Measured properties

formula	unit cell volume (lab-measured) [Å³]
C10H5FO3 (P-1, Z = 2, 293 K, diffraction)	400
RbScAs2O7 (P21/c, 44 atoms per cell, 293 K, diffraction)	701